laurite (RuS2): theory against experiment

Cohesive energy. Calculations give 4.86 eV/atom with PBE, 4.68 eV/atom with RPA, on the r²SCAN structure, 5.02 eV/atom with r²SCAN+rVV10, 4.57 eV/atom with diffusion Monte Carlo, on the r²SCAN structure, 4.77 eV/atom with r2SCAN and 4.68 eV/atom with the RPA on formation and cohesion (on r²SCAN's orbitals). Experiment gives 4.87 eV per atom (heats of formation).

Band gap. Calculations give 0.49 eV with vdW-DF3-opt2, 0.45 eV with LDA, 0.57 eV with PBE, 1.39 eV with GW (G0W0 from HSE06), 1.62 eV with DD-RSH-CAM with spin-orbit coupling, on the r²SCAN structure, 0.50 eV with rev-vdW-DF2, 0.59 eV with OFR2, 1.17 eV with HLE17, on the r²SCAN structure, 1.73 eV with HSE06, 2.54 eV with PBE0, 0.94 eV with TASK, on the r²SCAN structure, 0.55 eV with GW (G0W0 from PBEsol), 0.49 eV with PBEsol and 0.88 eV with r2SCAN. In the lab it is 1.4 eV (laurite, approximate value), 1.3 eV (single crystal, optical), 1.25 eV (pyrite, n-type) and 1.22 eV (single crystal, optical absorption).

Direct gap. Calculations give 0.86 eV with OFR2, 0.75 eV with GW (G0W0 from PBE), 1.99 eV with HSE06 with spin-orbit coupling, on the r²SCAN structure, 0.76 eV with PBEsol, 0.86 eV with BLYP, 1.44 eV with mTASK, on the r²SCAN structure, 2.05 eV with r²SCANh, 0.82 eV with PBE+D3, 0.81 eV with PBE, 1.73 eV with HSE03, 0.78 eV with GW (G0W0 from PBEsol), 2.12 eV with HSE06, 2.95 eV with PBE0 and 2.15 eV with GLLB-SC, on the r²SCAN structure. Experiment gives 1.85 eV (smallest direct gap).

Density. Calculations give 6.27 g/cm³ with PBE+D3(BJ), 6.09 g/cm³ with PBE, 6.14 g/cm³ with r2SCAN, 6.13 g/cm³ with rev-vdW-DF2, 6.229 g/cm³ with r²SCAN+D3(BJ), 6.19 g/cm³ with r²SCAN+rVV10, 6.25 g/cm³ with HSE06 and 6.317 g/cm³ with PBEsol. In the lab it is 6.248 g/cm³ (laurite, X-ray density), 6.26 g/cm³ (laurite, 298 K, X-ray cell volume), 6.22 g/cm³ (laurite, from X-ray cell) and 6.23 g/cm³ (pyrite).

Lattice constant a. Calculations give 5.683 Å with RPBE, 5.601 Å with PBE0, 5.542 Å with HSE06+D3, 5.597 Å with PBE+D3, 5.649 Å with PBE, 5.57 Å with revPBE+D3, 5.631 Å with r2SCAN, 5.629 Å with vdW-DF3-opt2, 5.572 Å with AM05, 5.55 Å with LDA, 5.58 Å with PBEsol, 5.617 Å with r²SCAN+rVV10, 5.632 Å with optB86b-vdW and 5.594 Å with HSE06. Measurements give 5.57 Å (C2 (pyrite type)), 5.59 Å (laurite, natural crystal, X-ray diffraction) and 5.58 Å (pyrite).

Heat capacity at 300 K. Calculations give 62.64 J/(K mol RuS2) with r2SCAN, 63.18 J/(K mol RuS2) with PET-OMAD-S (machine-learned potential) and 62.19 J/(K mol RuS2) with PBEsol. Measurements give 62.2 J/(mol K) (heat capacity, pyrite type, 298 K), 60.81 J/(mol K) (heat capacity, powder, 298.15 K, adiabatic calorimetry) and 14.861 cal/(mol K) (heat capacity, 298 K).